DFT results

1. ZrSi₂ (010) deposited on Ba₄As₂O (001): r2SCAN+rVV10 (remark: this method failed a lab check: work of separation) interfacial work of separation 1.23 J/m^2
2. Bi2 S3 Sb2 (R-3m): vdW-DF-cx calculated electronic band gap 0.00 eV
3. Cr1 Fe2 Pt8 (C2/m): r2SCAN calculated electronic band gap 0.00 eV
4. α-magnesium pyrovanadate, [010] axis strained uniaxially by -2%: LDA volume 11.4 Å^3/atom; vs experiment: unstrained Mg2V2O7 (P21/c): volume 11.74 Å³/atom (diffraction)
5. Bi2 Ca1 Sr1 Zn1 (Cmc2₁): r2SCAN + spin-orbit coupling (remark: The undoped crystal's own electrons and holes change the coefficient by 10 μV/K or more up to 10¹⁹ per cm³ at 300 K, up to 10²⁰ at 600 K and up to 10²⁰ at 900 K, and the second set's often at heavier doping and lower temperature too. Those values, of which some even have their sign reversed, hang on the overlap, and on giving electrons and holes the same relaxation time. r2SCAN can close a real gap. HSE06 gives these bands no gap) intrinsic electrical conductivity in the c direction divided by the relaxation time at 300 K 3.6 ×10¹⁸ per Ω m s, intrinsic electrical conductivity in the c direction divided by the relaxation time at 600 K 4.7 ×10¹⁸ per Ω m s, intrinsic electrical conductivity in the c direction divided by the relaxation time at 900 K 6.3 ×10¹⁸ per Ω m s
6. Ge2 Mg1 Ni1 (Cmcm): r2SCAN (remark: metallic, and in good metals electrons carry most of the heat) B/G ratio 2.51, longitudinal wave speed cL 4.86 km/s, S-wave velocity VS 2.48 km/s, average elastic wave velocity vm 2.78 km/s, ΘD 331 K, minimum lattice thermal conductivity κ_min 0.87 W/mK
7. Al4 Cu1 Y5 (P4/mmm): r2SCAN number of 4d electrons per yttrium atom in filled states 2.2, centre of gravity of the occupied Y 4d states with respect to the Fermi energy -2.06 eV, number of 3d electrons per copper atom in filled states 9.7, centre of gravity of the occupied Cu 3d states with respect to the Fermi energy -3.04 eV, number of 3p electrons per aluminum atom in filled states 2.2, centre of gravity of the occupied Al 3p states with respect to the Fermi energy -2.19 eV
8. La3 Li3 O12 Te2 (Ia-3d): HSE06 magnetic moment 0.00 Bohr magnetons per atom